According to DFT-r2SCAN, NaBC [P6_3/mmc] has an ion-clamped dielectric constant (r²SCAN) of 7.79.

At the r2SCAN+rVV10 level, Mg3PN [I4/mcm] shows a volumetric mass density of 2.75 g/cm3, a ΔE vs. competing phases of -31 meV/atom and an E_coh per atom of 3.69 eV atom⁻¹.

At the DFT-PBE level, cubic RuSrO3 [Pm-3m] shows a frequency of the lowest Γ-point optical mode (negative values denote imaginary frequencies) of 101.9 1/cm.

According to DFT-PBEsol, ordered Na1.75Li0.25O [P-43m] has a ⟨ε∞⟩ of 3.191, a n∞ (orientational average) of 1.786 and a refractive index difference ne − no of 0.000.

According to vdW-DF-C09, PbCaSe2 [P4/mmm] has an atomic volume of 27.4 A^3/atom.

According to DFT (LDA), tetragonal BaO2 has an atomic volume of 15.7 A^3/atom. In experiments on it, the volume is 16.33 Å³/atom (diffraction).

At the RPBE level, a (210)-oriented surface of NiMgAs [Pnma] shows a RPBE adsorption energy of Cl of -0.97 eV.

According to the study of a defect (r2SCAN+rVV10, against HSE06's band edges), H in an interstitial position (H_i) in CuAgI2 [I-42d] has an E_form (mid-gap Fermi level, growth conditions favoring the defect) of 1.66 eV.